Formula & Space group & System & Functional & Remark & Mean atomic volume [Å3/atom] & experiment \\
\hline
CoFe & Amm2 & - & r2SCAN meta-GGA & doubtful: it relaxed to a cell whose proportions differ from the given one's by over 8% & 11 & CoFe (Pm-3m): volume 11.66 Å³/atom (diffraction) \\
GaNiPtCo & P4/nmm & - & DFT (PBEsol) & - & 12 & - \\
LiAlSi & F-43m & - & r2SCAN meta-GGA & - & 17 & volume 17.38 Å³/atom (diffraction) \\
CaP4O11 & P21/c & - & r2SCAN meta-GGA & - & 15 & - \\
HfPdBi2Se6 & P-1 & - & r2SCAN+rVV10 & - & 27 & - \\
LiZr3Co8 & R3m & - & r2SCAN meta-GGA & - & 13 & - \\
CSe2 & P42/mnm & at 1 GPa & r2SCAN+D3(BJ) & - & 27 & - \\
La3Y3InGa2Ge3 & C2 & - & r2SCAN+rVV10+SOC & - & 26 & - \\